Computed values

With r2SCAN, we obtain for rhombohedral InCsBr2 in R-3m a volume of 42.4 Å³/atom. With r2SCAN, we obtain for rhombohedral AgY2C in R-3m a volume of 21.2 Å³/atom. Calculations on trigonal CdPbTe2 in P3m1 with MACE-MPA-0 (machine-learned potential) yield a volume of 42.5 Å³/atom. Calculations on orthorhombic Cr2ScRbO8 in Pnma with r2SCAN yield a volume of 15.4 Å³/atom. Calculations on PdPtOCl2 in C2/c with r2SCAN yield a volume of 20.4 Å³/atom. Calculations on cubic Zn3SrO4 in Pm-3m with HSE06 yield a volume of 11.9 Å³/atom. With HSEsol, we obtain for A15 IrNb3 a volume of 16.6 Å³/atom. In the lab, IrNb3 (Pm-3n) shows a volume of 16.92 Å³/atom (diffraction). Calculations on monoclinic InAu2FeO6 in C2/c with r2SCAN+U yield a volume of 12.1 Å³/atom. Calculations on V3Mo3RhGa in R3 (1 + 1 superlattice) with r2SCAN yield a volume of 14.3 Å³/atom. Calculations on Ca7Bi3O2 in I4/mmm with r2SCAN+rVV10 yield a volume of 24.8 Å³/atom. With SG4, we obtain for cubic Ga4As3Bi in P-43m a volume of 24.6 Å³/atom. Calculations on rhombohedral ZnCuPtSr in R3m with MACE-MPA-0 (machine-learned potential) yield a volume of 22.2 Å³/atom. With r2SCAN+rVV10, we obtain for tetragonal Ca2Cs3I2Br5 in I4/mmm a volume of 40.2 Å³/atom. Calculations on rhombohedral PbZrCaSrO6 in R3 (uniaxial strain ∥ [1-100]: +0.8%) with r2SCAN yield a volume of 14.1 Å³/atom. With r2SCAN, we obtain for monoclinic In2S3 in C2/m a volume of 23.2 Å³/atom. Measurements on In2S3 (R-3c) find a volume of 21.83 Å³/atom (diffraction). Calculations on Cs2OsBr2Cl4 in I4/mmm with r2SCAN+rVV10 yield a volume of 30.3 Å³/atom. With SevenNet-0 (machine-learned potential), we obtain for Sr2B2S5 in P1 a volume of 26.1 Å³/atom. Calculations on Al2GaAsP2 in I-4m2 with PET-OMAD-S (machine-learned potential) yield a volume of 21.1 Å³/atom. With r2SCAN+SOC, we obtain for tetragonal CoLaP in I41md ((001)-plane biaxial strain: +0.8%) a volume of 19.0 Å³/atom. With r2SCAN, we obtain for YbAg2 in I4/mmm a volume of 21.3 Å³/atom. Experimentally, YbAg2 (Imma) has a volume of 22.93 Å³/atom (diffraction). With HSE06, we obtain for tetragonal Sn2CuSrSi in I4mm a volume of 23.2 Å³/atom. With LDA, we obtain for cubic GaIr2Fe in Fm-3m (at 6 gigapascals) a volume of 12.8 Å³/atom. Calculations on rhombohedral RhLuH6 in R-3m with revTPSS (remark: doubtful: the result may have an error that comes from the set-up or the analysis) yield a volume of 7.2 Å³/atom. With r2SCAN+rVV10, we obtain for triclinic B34O9S28 in P1 a volume of 13.7 Å³/atom.